## LaPd2Al in R-3m
PBEsol+DMFT results
electronic heat capacity coefficient γ: 4.884 mJ/(mol K²)

## L12 NbRu3 in Pm-3m, under uniaxial strain of -2.4% in the [110] direction
PBEsol+DMFT results
electronic heat capacity coefficient γ: 12.264 mJ/(mol K²)

## Ca3Ni8Cu in R3m
r2SCAN meta-GGA results
energy above hull: 67 meV/atom
cohesive energy: 4.00 eV/atom
states at Fermi level: 0.67 per eV per atom
unenhanced Sommerfeld coefficient: 19.0 mJ/(mol K²)
density: 6.42 g/cm³

## Ta2PtTe7 in C2/m
r2SCAN+rVV10 results
energy above hull: 8 meV/atom
cohesive energy: 4.43 eV/atom
states at Fermi level: 0.15 per eV per atom
unenhanced Sommerfeld coefficient: 3.6 mJ/(mol K²)
density: 8.69 g/cm³
formation energy with spin-orbit coupling: -0.381 eV/atom

## NiAlON in P4/nmm
r2SCAN meta-GGA results
energy above hull: 332 meV/atom
cohesive energy: 5.29 eV/atom
states at Fermi level: 0.15 per eV per atom
unenhanced Sommerfeld coefficient: 1.40 mJ/(mol K²)
density: 4.72 g/cm³

## Ti2Co3RhIn2 in P4/nmm, double counting: fixed, bands: r2scan, kelvin: 600
r2SCAN+DMFT at 600 K with a fixed double counting results
magnetic ions' share of the states at the poorer edge of the gap by DMFT, taken as 0 if there is no gap or a wide band sets it: 0.00 %
electronic heat capacity coefficient by DMFT: 41.6 mJ/(mol K²)

## Ba5Ga5Sb in P-6m2
r2SCAN meta-GGA results
energy above hull: 16 meV/atom
cohesive energy: 3.15 eV/atom
states at Fermi level: 0.23 per eV per atom
unenhanced Sommerfeld coefficient: 5.8 mJ/(mol K²)
density: 5.65 g/cm³
formation energy with spin-orbit coupling: -0.699 eV/atom

## ZrCoZn in Cmcm
PBEsol+DMFT results
electronic heat capacity coefficient γ: 5.196 mJ/(mol K²)

## Ti3MoRh in Cmcm
r2SCAN meta-GGA results
energy above hull: 6 meV/atom
cohesive energy: 5.47 eV/atom
states at Fermi level: 0.72 per eV per atom
unenhanced Sommerfeld coefficient: 8.50 mJ/(mol K²)
density: 7.34 g/cm³

## HgCdSe2 in P-4m2
r2SCAN+rVV10 results
vibrational entropy (50 K): 46.8 J/(mol K)
vibrational entropy (100 K): 91.2 J/(mol K)
vibrational entropy (200 K): 150.8 J/(mol K)
vibrational entropy (298 K): 188.8 J/(mol K)
vibrational entropy (600 K): 257.6 J/(mol K)
vibrational entropy (1000 K): 308.4 J/(mol K)

## Bi4Te3 in R-3m
r2SCAN+rVV10 results
cohesive energy: 2.72 eV/atom
states at Fermi level: 0.04 per eV per atom
unenhanced Sommerfeld coefficient: 0.70 mJ/(mol K²)
density: 8.24 g/cm³
formation energy with spin-orbit coupling: -0.144 eV/atom
experiment: Bi4Te3 (pilsenite, R-3m): density 8.45 g/cm³

## Y3P2Se in I4/mmm
r2SCAN meta-GGA results
energy above hull: 23 meV/atom
cohesive energy: 5.60 eV/atom
states at Fermi level: 0.25 per eV per atom
unenhanced Sommerfeld coefficient: 3.54 mJ/(mol K²)
density: 4.87 g/cm³

## CoIn6Bi2 in P-62m
r2SCAN+rVV10 results
energy above hull: 100 meV/atom
cohesive energy: 2.81 eV/atom
states at Fermi level: 0.51 per eV per atom
unenhanced Sommerfeld coefficient: 10.89 mJ/(mol K²)
density: 8.58 g/cm³
formation energy with spin-orbit coupling: 0.081 eV/atom

## CaAl2Se4 in Cccm
r2SCAN+rVV10 results
isochoric heat capacity (50 K): 53.9 J/(mol K)
isochoric heat capacity (100 K): 103.6 J/(mol K)
isochoric heat capacity (200 K): 145.6 J/(mol K)
isochoric heat capacity (298 K): 159.6 J/(mol K)
isochoric heat capacity (600 K): 170.8 J/(mol K)
isochoric heat capacity (1000 K): 172.9 J/(mol K)

## NiTi2S4 in C2/m
r2SCAN meta-GGA results
energy above hull: 8 meV/atom
cohesive energy: 5.03 eV/atom
states at Fermi level: 0.32 per eV per atom
unenhanced Sommerfeld coefficient: 5.25 mJ/(mol K²)
density: 4.12 g/cm³

## Ti8C3ON3 in R-3m
r2SCAN meta-GGA results
energy above hull: 75 meV/atom
cohesive energy: 6.74 eV/atom
states at Fermi level: 0.58 per eV per atom
unenhanced Sommerfeld coefficient: 20.4 mJ/(mol K²)
density: 5.11 g/cm³

## Sr2CuIn7 in P-4m2
r2SCAN meta-GGA results
energy above hull: 51 meV/atom
cohesive energy: 2.78 eV/atom
states at Fermi level: 0.26 per eV per atom
unenhanced Sommerfeld coefficient: 6.0 mJ/(mol K²)
density: 6.38 g/cm³

## Sr2Pd3AuAl4 in P-4m2
r2SCAN meta-GGA results
energy above hull: 66 meV/atom
cohesive energy: 4.10 eV/atom
states at Fermi level: 0.51 per eV per atom
unenhanced Sommerfeld coefficient: 12.0 mJ/(mol K²)
density: 6.51 g/cm³
formation energy with spin-orbit coupling: -0.739 eV/atom

## Ca2Cu3InGe4 in P-4m2
r2SCAN meta-GGA results
energy above hull: 44 meV/atom
cohesive energy: 3.73 eV/atom
states at Fermi level: 0.23 per eV per atom
unenhanced Sommerfeld coefficient: 5.5 mJ/(mol K²)
density: 6.03 g/cm³

## ZrMn3Zn9 in C2/m
r2SCAN meta-GGA results
energy above hull: 42 meV/atom
cohesive energy: 2.33 eV/atom
states at Fermi level: 0.24 per eV per atom
unenhanced Sommerfeld coefficient: 7.4 mJ/(mol K²)
density: 7.22 g/cm³

## CuInO2 in I-42d
r2SCAN meta-GGA results
energy above hull: 306 meV/atom
cohesive energy: 4.04 eV/atom
states at Fermi level: 0.40 per eV per atom
unenhanced Sommerfeld coefficient: 3.80 mJ/(mol K²)
density: 6.32 g/cm³

## BaAlNiGe2 in F222
PBEsol+DMFT results
electronic heat capacity coefficient γ: 4.640 mJ/(mol K²)

## SrBi3 in C2/m
r2SCAN+rVV10 results
energy above hull: 39 meV/atom
cohesive energy: 2.90 eV/atom
states at Fermi level: 0.24 per eV per atom
unenhanced Sommerfeld coefficient: 2.24 mJ/(mol K²)
density: 8.57 g/cm³
formation energy with spin-orbit coupling: -0.504 eV/atom
experiment: SrBi3 (Pm-3m): Sommerfeld coefficient 10.24 mJ/(mol K²) (from the heat capacity, on a single crystal)

## ZrRh6Ge4 in P-6m2
r2SCAN meta-GGA results
energy above hull: 11 meV/atom
cohesive energy: 5.57 eV/atom
states at Fermi level: 0.37 per eV per atom
unenhanced Sommerfeld coefficient: 9.7 mJ/(mol K²)
density: 10.02 g/cm³